{"formula": "wurtzite InP", "case": "Na substitutional on In, 1 in 18", "xc": "DFT-r2SCAN", "remark": "doubtful: the moment doesn't fit the electron count, so bands are partly filled on this k-mesh", "theoretical largest energy gap near the Fermi level [eV]": 0.920, "theoretical highest occupied to lowest unoccupied eigenvalue gap [eV]": 0.000, "measured": "InP (P63mc): band gap 1.42 eV (nanostructure, 300 K, photoluminescence)"}
{"formula": "Ge2OF4", "sg": "Cc", "case": "neutral O vacancy, 28-atom cell", "xc": "DFT-HSE06", "theoretical largest energy gap near the Fermi level [eV]": 4.651, "theoretical highest occupied to lowest unoccupied eigenvalue gap [eV]": 4.651}